formula; symmetry; system; measured; method; remark; result
RuPt; Pmma; on the lattice of FePt; -; PBEsol+DMFT; -; γ 7.882 mJ/(mol K²)
Rb2Li2GeO4; P-1; -; -; r²SCAN, harmonic; -; "band-edge frequency ratio f_upper/f_lower of the first phononic bandgap calculated with r2SCAN (1 if no gap exists) 1.04; ZPVE (r²SCAN) 61.0 meV per atom; harmonic vibrational entropy at 298 K from r2SCAN 218.7 J/(mol K)"
PrRh2Ge2; I4/mmm; -; -; r²SCAN; -; "convex hull distance ΔE_hull 0.0 meV per atom; density of states at the Fermi energy 0.54 per eV per atom; unrenormalised electronic heat capacity coefficient 6.40 mJ/(mol K²); calculated density 8.94 g/cc"
amorphous Ni50B28W22; -; -; -; r²SCAN; a learned potential made the glass; "vibrational entropy at 300 K 3.08 k_B per atom; zero-point energy (ZPE) 50.9 meV per atom"
Sr2PrSbO6; P21/c; -; -; r²SCAN; -; "constant-volume heat capacity at 50 K 43 J/(mol K); constant-volume heat capacity at 100 K 102 J/(mol K); constant-volume heat capacity at 200 K 171 J/(mol K); constant-volume heat capacity at 298 K 204 J/(mol K); constant-volume heat capacity at 600 K 236 J/(mol K); constant-volume heat capacity at 1000 K 244 J/(mol K)"
WC-type MoC; -; -1% biaxial strain in the (0001) plane; unstrained MoC (phase not stated): Sommerfeld coefficient 4.4 mJ/(mol K²) (nearly stoichiometric, composition closest to 1:1); PBEsol+DMFT; -; γ 0.988 mJ/(mol K²)
RuIr4Co3; P4/mmm; (110) surface, 3.7 Å film; -; PBEsol+DMFT; -; γ 106.24 mJ/(mol K²)
Pd8AgSb2; Immm; -; -; r²SCAN; -; "convex hull distance ΔE_hull 11 meV per atom; atomization energy per atom 4.03 eV/atom; density of states at the Fermi energy 0.31 per eV per atom; unrenormalised electronic heat capacity coefficient 7.9 mJ/(mol K²); calculated density 10.93 g/cc; formation energy E_f calculated with spin–orbit coupling (SOC) -0.316 eV/atom"
Hf3Zr3CoBi2; P-62m; -; -; PBEsol+DMFT; -; γ 16.722 mJ/(mol K²)
NbV2Sn; P4/mmm; -; -; r²SCAN; -; "convex hull distance ΔE_hull 61 meV per atom; atomization energy per atom 4.87 eV/atom; density of states at the Fermi energy 0.49 per eV per atom; unrenormalised electronic heat capacity coefficient 4.64 mJ/(mol K²); calculated density 7.67 g/cc; formation energy E_f calculated with spin–orbit coupling (SOC) -0.112 eV/atom"
LiSr4Si4N8F; P4nc; -; -; r²SCAN; -; "constant-volume heat capacity at 50 K 45 J/(mol K); constant-volume heat capacity at 100 K 128 J/(mol K); constant-volume heat capacity at 200 K 245 J/(mol K); constant-volume heat capacity at 298 K 313 J/(mol K); constant-volume heat capacity at 600 K 400 J/(mol K); constant-volume heat capacity at 1000 K 428 J/(mol K)"
MgCoNi2C; P4/mmm; -; -; PBEsol+DMFT; -; γ 11.190 mJ/(mol K²)
Sr2PdGa3; P63/mmc; -; -; PBEsol+DMFT; -; γ 6.918 mJ/(mol K²)
Ca2Ir2GeSi; P4mm; -; -; r²SCAN; -; "convex hull distance ΔE_hull 68 meV per atom; atomization energy per atom 5.30 eV/atom; density of states at the Fermi energy 0.49 per eV per atom; unrenormalised electronic heat capacity coefficient 6.96 mJ/(mol K²); calculated density 7.83 g/cc; formation energy E_f calculated with spin–orbit coupling (SOC) -0.787 eV/atom"
Ru3Rh2Co2; C2/m; -; -; PBEsol+DMFT; -; γ 35.791 mJ/(mol K²)
ScAlO3 perovskite; Pnma; -; linear thermal expansion coefficient 9 10⁻⁶/K (283 to 1373 K, high-temperature X-ray powder diffraction), bulk modulus 232 GPa (orthorhombic perovskite, 298 K); first-order quasi-harmonic phonons in HSE06 (with r²SCAN's k-mesh correction); -; "coefficient of linear thermal expansion αL at 300 K, averaged over directions (HSE06 hybrid functional) 7.3 ×10⁻⁶ K⁻¹; mean αL (HSE06, 300–1000 K) 9.1 ×10⁻⁶ K⁻¹; average Grüneisen parameter at 300 K (HSE06) 1.53; rate of pressure rise with temperature at constant volume (HSE06, 300 K) 4.75 MPa/K; HSE06 bulk modulus (Reuss average) at 300 K 215.6 GPa; constant-pressure heat capacity Cp at 300 K (HSE06) 88.5 J/(mol K)"
SrFeAgP; P4/nmm; -; -; r²SCAN; -; "convex hull distance ΔE_hull 109 meV per atom; atomization energy per atom 3.74 eV/atom; density of states at the Fermi energy 0.34 per eV per atom; unrenormalised electronic heat capacity coefficient 3.20 mJ/(mol K²); calculated density 5.62 g/cc"
YbCuAl; P-62m; -; Sommerfeld coefficient 260.1 mJ/(mol K²); r²SCAN; -; "convex hull distance ΔE_hull 1 meV per atom; atomization energy per atom 3.56 eV/atom; density of states at the Fermi energy 0.98 per eV per atom; unrenormalised electronic heat capacity coefficient 6.96 mJ/(mol K²); calculated density 7.81 g/cc; formation energy E_f calculated with spin–orbit coupling (SOC) -0.412 eV/atom"
Hf3Zr3Pt4; Pm; -; -; r²SCAN; -; "convex hull distance ΔE_hull 101 meV per atom; atomization energy per atom 6.78 eV/atom; density of states at the Fermi energy 0.93 per eV per atom; unrenormalised electronic heat capacity coefficient 21.9 mJ/(mol K²); calculated density 13.21 g/cc; formation energy E_f calculated with spin–orbit coupling (SOC) -0.894 eV/atom"
La2Pt4InSi3; P-4m2; -; -; r²SCAN; -; "convex hull distance ΔE_hull 53 meV per atom; atomization energy per atom 5.79 eV/atom; density of states at the Fermi energy 0.48 per eV per atom; unrenormalised electronic heat capacity coefficient 11.3 mJ/(mol K²); calculated density 10.8 g/cc; formation energy E_f calculated with spin–orbit coupling (SOC) -1.076 eV/atom"
MoSeCl; F-43m; -; -; r²SCAN+rVV10, harmonic, at constant volume; -; molar heat capacity at constant volume at 298 K (harmonic, r²SCAN) 68.1 J/(mol K)
Mg8Rh2Ag; C2/m; -; -; r²SCAN; -; "convex hull distance ΔE_hull 18 meV per atom; atomization energy per atom 2.77 eV/atom; density of states at the Fermi energy 0.32 per eV per atom; unrenormalised electronic heat capacity coefficient 8.4 mJ/(mol K²); calculated density 4.21 g/cc"
Ca2WSeO8; I-4; -; -; r²SCAN; -; "average linear thermal expansion coefficient at 300 K 11.75 ×10⁻⁶ K⁻¹; mode-averaged Grüneisen parameter at T = 300 K 1.302; molar heat capacity at constant pressure and 300 K 224.6 J/(mol K); S(298.15 K) 232.9 J/(mol K)"
C54 TiGe2; Fddd; +1% biaxial strain in the (001) plane; -; PBEsol+DMFT; -; γ 2.775 mJ/(mol K²)
Co2AgSn; P4/mmm; -; -; PBEsol+DMFT; -; γ 45.16 mJ/(mol K²)
CuSiPS; R3m; -; -; r²SCAN; -; "frequency of the lowest Γ-point optical mode (negative values denote imaginary frequencies) 92.55 cm-1; average linear thermal expansion coefficient at 300 K 6.822 ×10⁻⁶ K⁻¹; linear thermal expansion coefficient perpendicular to the c axis at 300 K 5.384 ×10⁻⁶ K⁻¹; linear thermal expansivity along c at 300 K 9.697 ×10⁻⁶ K⁻¹; mode-averaged Grüneisen parameter at T = 300 K 1.013; molar heat capacity at constant pressure and 300 K 84.88 J/(mol K)"
Y6As2PSe3; C2/m; -; -; r²SCAN; -; "convex hull distance ΔE_hull 0.0 meV per atom; atomization energy per atom 5.46 eV/atom; density of states at the Fermi energy 0.33 per eV per atom; unrenormalised electronic heat capacity coefficient 9.4 mJ/(mol K²); calculated density 5.46 g/cc"
CrMoSe4; P-6m2; -; -; r²SCAN+rVV10; -; "constant-volume heat capacity at 50 K 33.0 J/(mol K); constant-volume heat capacity at 100 K 82.8 J/(mol K); constant-volume heat capacity at 200 K 125.4 J/(mol K); constant-volume heat capacity at 298 K 138.0 J/(mol K); constant-volume heat capacity at 600 K 146.4 J/(mol K); constant-volume heat capacity at 1000 K 148.8 J/(mol K)"
La3Sn4Bi; I4/mcm; -; -; r²SCAN; -; "convex hull distance ΔE_hull 27 meV per atom; atomization energy per atom 4.24 eV/atom; density of states at the Fermi energy 0.62 per eV per atom; unrenormalised electronic heat capacity coefficient 11.68 mJ/(mol K²); calculated density 7.49 g/cc; formation energy E_f calculated with spin–orbit coupling (SOC) -0.847 eV/atom"
glassy Se38Te35Sb27; -; -; -; r²SCAN+rVV10; a learned potential made the glass; "vibrational entropy at 300 K 5.77 k_B per atom; zero-point energy (ZPE) 19.2 meV per atom"
MoFeAs; Pnma; -; -; r²SCAN; -; "convex hull distance ΔE_hull 197 meV per atom; atomization energy per atom 4.40 eV/atom; density of states at the Fermi energy 0.51 per eV per atom; unrenormalised electronic heat capacity coefficient 3.63 mJ/(mol K²); calculated density 9.24 g/cc"
Cr3Ir13; Amm2; -; -; PBEsol+DMFT; -; γ 48.93 mJ/(mol K²)